the RPA on formation and cohesion (on PBEsol's orbitals) predicts that BaSn in Cmcm has a RPA cohesive energy of 3.23 eV atom⁻¹.

r2SCAN gives ZrPd in Cmcm a crystallographic density Dx of 8.63 g/cm³, an E_hull (compound itself excluded from the hull) of -20 meV/atom, a cohesive energy of 5.58 eV atom⁻¹ and a density of states at the Fermi level of 0.51 per eV per atom.

PBE predicts that zinc-blende CdSe (biaxial ε∥ = -0.8%, (001) plane) has a calculated Eg^dir of 0.584 eV. As measured, unstrained CdSe (zincblende, F-43m) has a band gap of 1.7 eV (300 K).

GLLB-SC predicts that BAlN2 in P3m1 has a hole effective mass mh* harmonically averaged over directions of 0.832 m0.

PBEsol with the coupling to phonons predicts that A15 Nb3Pb has a Sommerfeld coefficient of 74.77 mJ/(mol K²).

r2SCAN predicts that LaAl2Ge2 in P-3m1 has a DOS within ~0.2 eV of EF of 0.345 states/eV per atom, a Drude plasma energy ħω_p averaged over directions of 4.380 eV, a basal-plane Drude plasma energy ħω_p of 5.198 eV, a c-axis unscreened plasma energy of 1.878 eV, a directionally averaged resistivity–mean free path product of 18.53 10⁻¹⁶ Ω m² and a basal-plane ρλ of 13.47 10⁻¹⁶ Ω m².

r2SCAN gives tetragonal LuN5U4 in I4/mmm a crystallographic density Dx of 13.83 g/cm³, a cohesive energy of 6.61 eV atom⁻¹ and a density of states at the Fermi level of 0.554 per eV per atom.

r2SCAN gives trigonal CoF6Mn2 in P-31m a crystallographic density Dx of 4.30 g/cm³, an E_hull (compound itself excluded from the hull) of 52 meV/atom and a cohesive energy of 4.45 eV atom⁻¹.

r2SCAN gives TlAgTe in Pnma an ε_inf of 15.33.

PBE gives monoclinic Au2BiCs5 in C2/m a volume of 65.7 Å^3/atom.

r2SCAN predicts that orthorhombic HfO6V2 in C222 has a DOS within ~0.2 eV of EF of 0.180 states/eV per atom, a spin polarization near the Fermi level of 100 % and a maximum spin magnetic moment on a single atom of 0.998 Bohr magnetons.

r2SCAN gives GeO2 in P63mc a crystallographic density Dx of 2.66 g/cm³, an E_hull (compound itself excluded from the hull) of 100 meV/atom and a cohesive energy of 4.90 eV atom⁻¹. Measurements on GeO2 (amorphous) find a density of 3.604 g/cm³. Measurements on GeO2 (phase not stated) find a cohesive energy of 5.01 eV per atom (heats of formation).

rev-vdW-DF2 predicts that BiSb3O6 in Cm has a formation energy from the elements of -1.33 eV atom⁻¹.

PBE+D3(BJ) gives a sheet of NbSn2Se6 in C2/m (2 layers) an energy of cleavage of 0.40 J/m^2.

r²SCAN+rVV10 gives triclinic B6Bi2O9S3 in P-1 a formation energy from the elements of -1.99 eV atom⁻¹.

PBEsol predicts that c-BP (uniaxial [111] strain of -3%, laterally clamped) has a calculated bandgap of 0.81 eV. Experiment gives unstrained BP (F-43m) a band gap of 2.1 eV.